| compound | space group | system | functional | result | experiment |
|---|---|---|---|---|---|
| KMnVO$_{4}$ | P321 | - | r2SCAN+U | total magnetic moment per atom 0.00 Bohr magnetons per atom | - |
| AlAsO$_{3}$ | Pnma | - | DFT (r2SCAN) | volume per atom 9.9 Å³ per atom | - |
| TaVC2 | P3m1 | on the lattice of TaSiC2 | DFT (r2SCAN) | mean nearest-neighbour (NN) spacing 1.976 Å; mean distance between the vanadium site and the 4 closest atoms 1.956 Å | - |
| NaAuTe | P6$_{3}$/mmc | - | r2SCAN with spin-orbit coupling | E$_{g}$ (r2SCAN+SOC) 0.00 eV; r2SCAN topological gap 0.00 eV | - |
| NaNCO | R3m | +1% (0001) biaxial strain | DFT (LDA) | volume per atom 13.2 Å³ per atom | unstrained NaNCO (R3m): volume = 13.93 Å³/atom (diffraction) |
| Mo$_{2}$W$_{2}$SeTe$_{7}$ | Pm | superlattice with 2/2 periodicity | HSE06@PBE | calculated band-gap energy 1.13 eV | - |
| LuB$_{2}$C$_{2}$ | P4/mbm | - | PBEsol, Reuss's bound at 300 K | Reuss lower bound on the bulk modulus at T = 300 K from GGA-PBEsol 159.4 GPa | - |
| Li$_{3}$Sn | R$\bar{3}$m | - | the RPA on formation and cohesion (on PBEsol's orbitals) | RPA atomization energy per atom 2.30 eV per atom | - |